Computed values

We ran DFT (r2SCAN) on Ti3Fe17 (space group I4/mcm) and found that its magnetic moment per atom is 2.20 μ_B/atom.
We ran DFT (r2SCAN) on tetragonal Ag2BaSe2 (space group I4/mmm) and found that its magnetic moment per atom is 0.00 μ_B/atom.
We ran WC on trigonal CNTiV (space group P3m1) and found that its magnetic moment per atom is 0.19 μ_B/atom.
When tetragonal Fe2KS2 (space group I4/mmm) is calculated with DFT (r2SCAN), the magnetic moment per atom is 0.00 μ_B/atom.
In experiments on FeO3Sr (Pm-3m), the saturation moment per atom is 0.7 μB (in a saturating field, 4 K, pulsed-field magnetization along [111]). When cubic perovskite FeO3Sr (space group Pm-3m) is calculated with DFT (r2SCAN), the magnetic moment per atom is 0.78 μ_B/atom.
When rhombohedral Sb2Sn3 (space group R-3m) is calculated with r2SCAN+rVV10, the magnetic moment per atom is 0.00 μ_B/atom.
When monoclinic Cl5Cs3Sr (space group Cm) is calculated with DFT (PBEsol), the magnetic moment per atom is 0.00 μ_B/atom.
We ran DFT (r2SCAN) on MgOsGe2 (space group Cmcm) and found that its magnetic moment per atom is 0.00 μ_B/atom.
We ran DFT (r2SCAN) on tetragonal Al5Fe2Ti (space group I4/mmm) and found that its magnetic moment per atom is 0.56 μ_B/atom.
When rhombohedral LiO3Sb (space group R-3) is calculated with DFT (PBE), the magnetic moment per atom is 0.00 μ_B/atom.
When orthorhombic B4Mo3Sc (space group Amm2) is calculated with DFT (r2SCAN), the magnetic moment per atom is 0.00 μ_B/atom.
When Na3AlH6 (space group P21/c) is calculated with DFT (r2SCAN), the magnetic moment per atom is 0.00 μ_B/atom.
We ran rev-vdW-DF2 on hexagonal O2SY2 (space group P6_3/mmc) and found that its magnetic moment per atom is 0.00 μ_B/atom.
We ran revPBE+D3 on orthorhombic OS8 (space group Cmc2_1) and found that its magnetic moment per atom is 0.00 μ_B/atom.
When orthorhombic LiNa8Te (space group Cmcm) is calculated with DFT (PBE), the magnetic moment per atom is 0.00 μ_B/atom.
We ran DFT (PBEsol) on SrPd2Si2 (space group I4/mmm) and found that its magnetic moment per atom is 0.00 μ_B/atom.
We ran DFT (r2SCAN) on BaB2O4 (space group Aea2) and found that its magnetic moment per atom is 0.00 μ_B/atom.
When tetragonal C4CdN4Se4Zn (space group I-4) is calculated with DFT (r2SCAN), the magnetic moment per atom is 0.00 μ_B/atom.
When orthorhombic Mn2O5Sr2 (space group Pbam) is calculated with DFT (r2SCAN), the magnetic moment per atom is 0.00 μ_B/atom.
We ran DFT (PBE) on monoclinic K2Mn2S3 (space group P2_1/m) and found that its magnetic moment per atom is 0.00 μ_B/atom.
When BaBe4As2Se2 (space group Amm2) is calculated with rev-vdW-DF2, the magnetic moment per atom is 0.00 μ_B/atom.
We ran r2SCAN+U on FeV3O8 (space group Cm) and found that its magnetic moment per atom is 0.00 μ_B/atom.
We ran r2SCAN+rVV10 on orthorhombic MnO3Pt (space group Pnma) and found that its magnetic moment per atom is 0.00 μ_B/atom.
We ran r2SCAN+D4 on NbOBr2 (space group C2/m) and found that its magnetic moment per atom is 0.00 μ_B/atom.